Calculated properties

* potassium plutonium chloride KPuCl5 (No. 15): r2SCAN+rVV10 shifted to the HSE06 gap refractive index at 589 nm (at 32° from a) 1.80, refractive index at 589 nm (at 56° from c) 1.87, refractive index at 589 nm (along b) 1.88
* V<sub>6</sub>Fe<sub>7</sub> (#166): DFT (r2SCAN) shear modulus 88.9 GPa, Young's modulus 224 GPa, Poisson ratio 0.26, density 7.22 g/cm³, hydrostatic bulk modulus 156 GPa, universal anisotropy index 0.49
* spinel CoMn<sub>2</sub>O<sub>4</sub>: hybrid DFT (HSE06) calculated band gap 1.74 eV
* Y4AuAl3 (P4/mmm): DFT (r2SCAN) plasma frequency 3.30 eV, rms Fermi velocity 4.35 ×10⁵ m/s, resistivity times mean free path 21.2 ×10⁻¹⁶ Ω m², lowest plasma frequency 2.60 eV, highest plasma frequency 3.59 eV, resistivity times mean free path along best axis 17.8 ×10⁻¹⁶ Ω m²
* Ni<sub>2</sub>B (#140), [001] axis strained uniaxially by +1.2%: DFT (PBEsol) density of states within about 0.2 eV of the Fermi level 0.595 states/eV per atom, energy relative to the unstrained cell 1.083 meV/atom, uniaxial stress, positive in tension 3.476 GPa
* cotunnite HfO2 (Pnma), interstitial Hf: r2SCAN with HSE06 band edges (remark: further charges may be stable) transition level above valence band (+4/+3) 2.58 eV, transition level below conduction band (+4/+3) 2.40 eV, transition level above valence band (+3/+2) 2.94 eV, transition level below conduction band (+3/+2) 2.04 eV
* mawbyite (PbFe<sub>2</sub>(AsO<sub>4</sub>)<sub>2</sub>(OH)<sub>2</sub>): r2SCAN+U elastic constant (C44) 48.8 GPa, elastic constant (C55) 50.0 GPa, elastic constant (C66) 48.6 GPa, elastic constant (C15) 20.4 GPa, elastic constant (C25) 3.0 GPa, elastic constant (C35) -4.4 GPa
* CsYCdSe3 (Cmcm): hybrid DFT (HSE06) lattice constant b 16.239 Å, lattice constant c 11.160 Å [observed: a = 4.239, b = 15.819, c = 11.064 Å (153 K, diffraction, on the paper's own axes)]
* Ru5Al4Si (P4/mmm): DFT (r2SCAN) mean Bader basin volume (Ru) 20.2 Å³, mean Bader basin volume (Al) 4.9 Å³, mean Bader basin volume (Si) 9.7 Å³
* NiPt<sub>9</sub>Al<sub>2</sub> (#123): DFT (r2SCAN) field gradient Vzz (Al) 0.13 ×10²¹ V/m², field gradient's asymmetry (Al) 0.43, quadrupole coupling size (Al) 0.458 MHz, highest NQR line (Al) 0.133 MHz
* Cs<sub>3</sub>RbAg<sub>2</sub>P<sub>2</sub> (#6): r2SCAN+rVV10 energy above hull 5 meV/atom, cohesive energy 2.50 eV/atom, density 4.79 g/cm³
* SrCuO2 (Cmcm): DFT (r2SCAN) lattice constant a 3.595 Å, lattice constant b 16.15 Å, lattice constant c 3.927 Å, density 5.336 g/cm³, mean distance to the nearest neighbour 2.036 Å, mean distance from Cu to its 4 nearest neighbours 1.927 Å [observed: a = 3.574, b = 16.332, c = 3.911 Å (orthorhombic, zigzag Cu-O chains, powder X-ray diffraction, on the paper's own axes), density = 5.32 g/cm³ (single crystal, X-ray density)]
* SrZrTeO<sub>6</sub> (#163), holes: HSE06 with spin–orbit coupling Seebeck coefficient at 900 K (doping 1e+18 per cm³) 852 μV/K, Seebeck coefficient at 900 K (doping 1e+19 per cm³) 654 μV/K, Seebeck coefficient at 900 K (doping 1e+20 per cm³) 456 μV/K, Seebeck coefficient at 900 K (doping 1e+21 per cm³) 259 μV/K
* Pt2CuAu8 (C2/m): DFT (r2SCAN) interband ε2 (0.5 eV) 54, interband ε2 (0.75 eV) 24, interband ε2 (1 eV) 19, interband ε2 (1.25 eV) 17, interband ε2 (1.5 eV) 17, interband ε2 (2 eV) 15
* Pb2ZrTiO6 (R3m): DFT (r2SCAN) highest mode slope 7.6 cm-1/GPa, highest mode Gruneisen parameter 1.23, least Gruneisen parameter of modes from 50 cm-1 -5.1, bulk modulus 129 GPa [observed: PbZr0.5Ti0.5O3 (alloy): bulk modulus = 76 GPa (ceramic, sample possibly porous)]
* Ce3NdPm2N6 (C2/m): DFT (r2SCAN) states at the Fermi level 0.52 per eV per atom
* Tl<sub>3</sub>Ce<sub>2</sub>NpS<sub>6</sub> (#12): r2SCAN+rVV10 magnetisation 0.21 T
* ScZrGa<sub>2</sub> (#38): DFT (r2SCAN) calculated band gap 0.00 eV
* SrLa2S2F4 (I4/mmm), +0.5% biaxial strain in the (001) plane: hybrid DFT (HSE06) lowest optical phonon at the zone centre (negative if imaginary) 71.81 cm⁻¹
* La<sub>2</sub>CuAu<sub>3</sub>Al<sub>4</sub> (#115): DFT (r2SCAN) permittivity at 633 nm (ε1) -3.3, permittivity at 633 nm (ε2) 12
* Ni3Ti-type HfPd<sub>3</sub>: DFT (r2SCAN) mean on site force constant (Hf) 136 N/m, mean on site force constant (Pd) 147 N/m
* MgCd5S2Te4 (P3m1): r2SCAN+D3(BJ)-ATM (remark: without LO-TO splitting) highest zone-center phonon 369 cm-1
* Ge<sub>2</sub>S<sub>3</sub> (#62): TASK calculated excess of the least direct gap over the band gap in TASK 0.10 eV
* Y4BCl6 (Pbam): r2SCAN+rVV10 resistivity times mean free path along worst axis 323 ×10⁻¹⁶ Ω m²
* MnZnMgO4 (Imma, orthorhombic), at T = 600 K: r2SCAN+U median free path (heat carriers) 38 nm, median speed (heat carriers) 3.8 km/s, median lifetime (heat carriers) 8.2 ps
* Bi<sub>2</sub>O<sub>2</sub>(TeO<sub>3</sub>) (#39), bismuth-on-tellurium antisite defect, in the growth limit that most favours this defect: r2SCAN+rVV10 with HSE06 band edges (remark: further charges may be stable) formation energy with Fermi level at valence band top (charge -1) 2.33 eV
* Hf<sub>5</sub>ZrN<sub>5</sub> (#12): DFT (r2SCAN) colour CIELAB (L*) 83, colour CIELAB (a*) -1, colour CIELAB (b*) 6, colour CIELAB (C*) 6
* Sr<sub>3</sub>Al<sub>2</sub>SbO<sub>9</sub> (#164): DFT (r2SCAN) magnetic moment 0.00 μB/atom
* Rh5In2As (Pbam): hybrid DFT (HSE06) calculated band gap 0.00 eV
* rhombohedral RbSmSe<sub>2</sub>(10-14)/orthorhombic BaCu<sub>2</sub>Se<sub>2</sub>(001) stack: r2SCAN+rVV10 work of separation 1.23 J/m², shortest distance across 2.38 Å, interface dipole -1.68 eV
* D03 Mg<sub>3</sub>Y: hybrid DFT (HSE06) (remark: doubtful: it includes the strain energy of another functional's geometry) formation energy -0.11 eV/atom
* β-SrSi<sub>2</sub> (#141), electrons: HSE06 with spin–orbit coupling highest power factor over relaxation time (300 K) 0.32 ×10¹⁰ W/(m K² s), highest power factor over relaxation time (600 K) 0.40 ×10¹⁰ W/(m K² s), highest power factor over relaxation time (900 K) 0.45 ×10¹⁰ W/(m K² s)